[r²SCANh] Li2SO4·H2O (P21): mean atomic volume = 10.2 Å3/atom [experiment: volume = 10.33 Å³/atom (diffraction)]